Calculated properties

As measured, MgH2 (P42/mnm) has a volume of 10.27 Å³/atom (diffraction). GGA-PBEsol gives rutile-type MgH2 a mean atomic volume of 10 A^3/atom.